Calculations on LaNiIn2 in Cmcm with r2SCAN meta-GGA yield a bulk modulus of 72 GPa.
Calculations on TaCo3 in I4/mmm with MACE-MPA-0 (machine-learned potential) yield a bulk modulus of 220 GPa.
With r2SCAN+rVV10, we obtain for Sc2CoCuSn2 in Pmc21 a bulk modulus of 93 GPa.
In experiments on ZrO2 (phase not stated), the bulk modulus is 212 GPa. Calculations on ZrO2 in Pca2_1 with r2SCAN meta-GGA yield a bulk modulus of 205 GPa.
Calculations on MoMn2B4 in Immm with r2SCAN meta-GGA yield a bulk modulus of 260 GPa.
With r2SCAN meta-GGA, we obtain for Pt4CuZn3 in I4/mmm a bulk modulus of 201 GPa.
Calculations on Cu2C3N3H3I2 in Cmc2_1 with r2SCAN meta-GGA yield a bulk modulus of 17 GPa.
With r2SCAN meta-GGA, we obtain for La2Zn4GaAl3 in P-4m2 a bulk modulus of 77 GPa.
With r2SCAN meta-GGA, we obtain for La3NbO7 in Cmcm a bulk modulus of 129 GPa.
Measurements on AlB2 (P6/mmm) find a bulk modulus of 170 GPa. With DFT (PBEsol), we obtain for AlB2 in P6/mmm a bulk modulus of 193 GPa.
With r2SCAN meta-GGA, we obtain for KTl3Cr2V2Cl10F2 in P1 a bulk modulus of 16 GPa.
Measurements on EuMnO3 (Pnma) find a bulk modulus of 185 GPa (orthorhombic, 298 K, Birch-Murnaghan fit, K0' free, high-pressure synchrotron XRD). Calculations on EuMnO3 in Pnma with HSE06+D3, Reuss's bound, as under hydrostatic pressure yield a bulk modulus of 165 GPa.
Calculations on Ru3IrTe8 in P2/m with r2SCAN meta-GGA yield a bulk modulus of 114 GPa.
With r2SCAN meta-GGA, we obtain for Ca2RhSi2 in C2/m a bulk modulus of 68 GPa.
Calculations on Sr3Cu4Zn2 in C2/m with r2SCAN meta-GGA yield a bulk modulus of 47 GPa.
With r2SCAN meta-GGA, we obtain for V7Tc7Ni3Al4B14 in Amm2 a bulk modulus of 266 GPa.
With r2SCAN meta-GGA, we obtain for LaYS3 in P2_1/m a bulk modulus of 77 GPa.
With r2SCAN+rVV10, we obtain for Pb9TiO11 in P4 a bulk modulus of 34 GPa.
Calculations on Mg9Nb7O24 in R3 with r2SCAN meta-GGA yield a bulk modulus of 173 GPa.
Calculations on Ca2Au3Sb in Pmm2 with r2SCAN meta-GGA yield a bulk modulus of 63 GPa.
With DFT (PBEsol), we obtain for Cu6In2N in Fm-3m a bulk modulus of 133 GPa.
With r2SCAN meta-GGA, we obtain for Sc2SiO4(CO3) in P-1 a bulk modulus of 152 GPa.
With r2SCAN meta-GGA, we obtain for Sc2VAl3 in R-3m a bulk modulus of 95 GPa.
Calculations on CaYCu2Ga in Imm2 (in the CaYIr2Ga lattice) with MACE-MPA-0 (machine-learned potential) yield a bulk modulus of 53 GPa.
In experiments on MgSiO3 (akimotoite), the bulk modulus is 212 GPa (adiabatic). With r2SCAN meta-GGA, we obtain for MgSiO3 in P-1 a bulk modulus of 100 GPa.
Calculations on ThCu4Cd in F-43m with r2SCAN meta-GGA yield a bulk modulus of 120 GPa.
With r2SCAN meta-GGA, we obtain for Cu18In9Ga8CmO36 in P-3m1 a bulk modulus of 148 GPa.
Calculations on Zr2Mn3Al in P6_3/mmc with r2SCAN meta-GGA yield a bulk modulus of 90 GPa.
In the lab, Cr2Mo3O12 (monoclinic P2_1/a (alpha), P21/c) shows a bulk modulus of 28.7 GPa (high-pressure synchrotron powder XRD). Calculations on orthorhombic Cr2Mo3O12 with r2SCAN+U yield a bulk modulus of 42 GPa.
Calculations on BaCoAl4 in Pmma with r2SCAN meta-GGA yield a bulk modulus of 58 GPa.
Calculations on CsCrS2O8 in P-3 with MACE-MPA-0 (machine-learned potential) yield a bulk modulus of 33 GPa.
With r2SCAN meta-GGA, we obtain for Nb2Si in Pnma a bulk modulus of 197 GPa.